Computed values

compound	space group	system	functional	remark	result	measured
cubic RhPS	No. 198	-	DFT-HSE06	-	calculated energy band gap 2.27 eV	-
Sc2ZrIn	P4/mmm	-	DFT-r2SCAN	-	crystallographic density Dx 5.34 g/cm3; E_coh per atom 4.35 eV/atom; DOS at EF 0.677 per eV per atom	-
rhombohedral ordered Ge0.5Si0.5O2	No. 146	compare: mixture	RPBE	-	volume calculated with the RPBE functional 20.14 Å³ per atom; ΔEf (RPBE) -2.052 eV/atom	-
FrB3O5	P212121	-	DD-r2SCANH with spin-orbit coupling	-	DD-r²SCANH direct–fundamental gap difference Eg,dir − Eg 0.02 eV	-
orthorhombic indium oxide iodide	No. 59	-	r2SCAN+rVV10	-	calculated energy band gap 1.51 eV	-
tetragonal Zr3CN2	No. 139	-	DFT-r2SCAN	-	basal-plane ρλ 8.790 10⁻¹⁶ Ω m²; ρλ along the c-axis 17.23 10⁻¹⁶ Ω m²; νH 0.217; polycrystalline P-wave velocity 8.330 km/s; aggregate shear-wave velocity VS 5.007 km/s; Debye temperature ΘD from the average sound velocity 712.4 K	-
hexagonal Ni2LaSbO6	No. 176	-	r2SCAN+rVV10	-	crystallographic density Dx 5.96 g/cm3; decomposition energy ΔEd (compound minus competing phases) 27 meV atom⁻¹; E_coh per atom 5.43 eV/atom	-
Zn2Ti3O8	R-3m	-	DFT-r2SCAN	without LO-TO splitting	maximum zone-center phonon frequency (no LO-TO splitting) 715 cm^-1	-
ThCr2Si2-type ScCo2Si2	-	-	DFT-PBEsol	-	elastic stiffness c33 300.3 GPa; elastic stiffness c44 101.1 GPa; νH 0.263; polycrystalline P-wave velocity 7.397 km/s; aggregate shear-wave velocity VS 4.196 km/s; Debye temperature ΘD from the average sound velocity 586.9 K	-
orthorhombic Ir2TmB2	No. 70	-	DFT-PBE	-	crystallographic density Dx 13.15 g/cm3; decomposition energy ΔEd (compound minus competing phases) -30 meV atom⁻¹; DOS at EF 0.43 per eV per atom	-
cubic gallium(III) arsenide	-	biaxial ε∥ = +4.5%, (001) plane	GFN1-xTB (tight binding)	-	volume per atom 25.0 Å³ per atom	unstrained GaAs (F-43m): volume = 22.59 Å³/atom (diffraction)
cubic AlMnIr2	No. 221	-	DFT-r2SCAN	-	calculated energy band gap 0.00 eV	-
rhombohedral CrGaO3	No. 161	-	r2SCAN+U+rVV10, averaged at 300 K	-	average effective mass of holes 3.03 m_0	-
Rb2PtGe2	P-3m1	-	AM05	-	volume per atom 42.2 Å³ per atom	-
CdAs2O6	P-31m	-	r2SCAN with independent particles and HSE06's gap, at 589 nm	-	birefringence Δn at 589 nm for a photon energy below the direct gap 0.052; sub-direct-gap refractive index n(589 nm) 1.92	-
tetragonal GaFeCu2Te4	No. 82	-	r2SCAN+rVV10	-	volume per atom 26.5 Å³ per atom	-
cubic PtScAs	No. 216	without spin polarization	DFT-r2SCAN	-	bulk elastic modulus 130 GPa	-
CuMnF4	C2/m	-	r2SCAN+U	-	crystallographic density Dx 4.38 g/cm3; decomposition energy ΔEd (compound minus competing phases) -5 meV atom⁻¹	-
rhombohedral SnPbSe2	No. 166	-	PET-OMAD-S (machine-learned potential)	-	bulk elastic modulus 46 GPa	-
orthorhombic In3TlBr4	No. 38	-	optB86b-vdW	-	volume per atom 32.2 Å³ per atom	-
cubic double perovskite GaSr2SbO6	-	-	the Bethe-Salpeter equation (on r2SCAN's bands)	-	BSE binding energy of the lowest singlet exciton 0.213 eV	-
orthorhombic niobium(V) oxybromide	No. 40	-	r2SCAN+rVV10, averaged at 300 K	-	average effective mass of holes 0.72 m_0	-
rutile SnO2	P42/mnm	+1.5% biaxial strain in the (110) plane	DFT-PBEsol	-	frequency of the lowest Γ-point optical mode (negative values denote imaginary frequencies) 118.7 cm^-1	-
rhombohedral K4P3H7	No. 146	-	r2SCAN, of the electrons alone, at long wavelengths	-	optical refractive index 1.696; n_max − n_min 0.075	-
CaC2-I	I4/mmm	at 10 GPa	r2SCAN+D3(BJ)	-	volume per atom 13.8 Å³ per atom	CaC2 (P-1) at ambient pressure: volume = 16.32 Å³/atom (diffraction)
tetragonal platinum monosulfide	-	-	DFT-PBE	-	volume per atom 19.1 Å³ per atom	volume = 18.36 Å³/atom (diffraction)
trigonal CuAc2	No. 164	-	DFT-PBE	-	formation energy -0.07 eV/atom	-
tetragonal W2Ta	No. 139	lattice parameters set to TaNi2 values	DFT-PBE	-	frequency of the lowest Γ-point optical mode (negative values denote imaginary frequencies) 224.4 cm^-1	-
rhombohedral VTa3C4	No. 166	-	DFT-r2SCAN	-	crystallographic density Dx 12.52 g/cm3; decomposition energy ΔEd (compound minus competing phases) 39 meV atom⁻¹; E_coh per atom 8.00 eV/atom; DOS at EF 0.31 per eV per atom	-
rhombohedral rubidium hexafluoroarsenate(V)	No. 148	-	DFT-HSE06	-	calculated direct gap Eg^dir 8.25 eV	-
cubic mercury(II) fluoride	-	at 6 GPa	DFT-PBE	-	average electron effective mass 0.28 m_0	-
orthorhombic PbBeHf	No. 63	-	r2SCAN+rVV10	-	crystallographic density Dx 11.80 g/cm3; decomposition energy ΔEd (compound minus competing phases) 92 meV atom⁻¹; E_coh per atom 4.66 eV/atom; DOS at EF 0.35 per eV per atom	-